Benchmark for BiCuOS (P4/nmm)

Lattice constant c: calculated: DFT-PBEsol 8.482 Å; DFT (LDA) 8.418 Å | experiment: 8.56 Å; 8.559 Å (tetragonal ZrCuSiAs type, 300 K, powder XRD)
Band gap: calculated: DFT-PBEsol 0.52 eV; r²SCAN+D4 0.81 eV; GW (G0W0 from r²SCAN) 1.00 eV; HSE06+D3 1.63 eV; r²SCAN-L 0.64 eV; DFT (LDA) 0.49 eV; DFT-r2SCAN 0.76 eV; r²SCANh 1.37 eV; DFT-PBE 0.46 eV; an optimally tuned hybrid with spin-orbit coupling 1.08 eV; HSE06 with spin-orbit coupling 1.04 eV; DFT-HSE06 1.43 eV; MS-B86bl 0.61 eV; WC 0.53 eV | experiment: 1.07 eV (powder, infrared diffuse reflectance)
Lattice constant a: calculated: DFT-PBEsol 3.838 Å; DFT (LDA) 3.808 Å | experiment: 3.869 Å; 3.868 Å (tetragonal ZrCuSiAs type, 300 K, powder XRD); 3.867 Å (powder XRD)